Q: What does r2SCAN+rVV10 give for LiRaBr3 [Pm-3m]?
A: The V/N is 27.9 Å^3/atom.

Q: What does DFT (r2SCAN) give for K3Ca2Cu2 [P-6m2, hexagonal]?
A: The total magnetic moment per atom is 0.00 μB/atom.

Task: estimate the r2SCAN+D4 result for POBr3 [Pnma].
Answer: ΔH_f -0.85 eV/atom
Experiment gives POBr3 (Pnma) a formation enthalpy of -458.6 kJ/mol (298.15 K).

Task: estimate the rev-vdW-DF2 result for RbNaTl2OBr2 [Imm2, orthorhombic].
Answer: ΔH_f -1.10 eV/atom

Task: estimate the DFT (r2SCAN) result for CALYO (CaYAlO4) [I4mm, tetragonal].
Answer: E_ST (hole) 0.39 eV and hole polaron level depth (ε_pol − E_VBM) 1.84 eV

Task: estimate the DFT (PBEsol) result for B1 magnesium oxide ((111) plane strained biaxially by -1%) (remark: without LO-TO splitting).
Answer: ω_max(Γ) 410 cm^-1
As measured, unstrained MgO (rocksalt, Fm-3m) has a highest zone-centre phonon of 396 cm⁻¹ (single crystal, 300 K, infrared spectroscopic ellipsometry).

Task: estimate the r2SCAN+rVV10 result for NaLuSe2 [R-3m, rhombohedral].
Answer: V/N 24.1 Å^3/atom

Q: What does r2SCAN+rVV10 give for LiIn3Br6 [P2_1/c, monoclinic]?
A: The computed Kane energy parameter of the lowest vertical band-to-band transition is 0.15 eV.

Task: estimate the DFT (r2SCAN) result for CaMgGe [P4/nmm, tetragonal].
Answer: ΔH_f -0.64 eV/atom

Task: estimate the r2SCAN+rVV10 result for LiCuO2 [P3m1].
Answer: total magnetic moment per atom 0.00 μB/atom

Task: estimate the r2SCAN+rVV10 result for ordered Cs0.5Rb0.5F [Fm-3m, cubic].
Answer: density 5.05 g/cm3 and cohesive energy 3.71 eV/atom

Task: estimate the DFT (PBE) result for diamond cubic tin (at 6 GPa) (remark: without LO-TO splitting).
Answer: ω_max(Γ) 205 cm^-1
In experiments on Sn (alpha (diamond cubic), Fd-3m), the highest zone-centre phonon is 196.7 cm⁻¹ (film, 300 K, Raman mapping).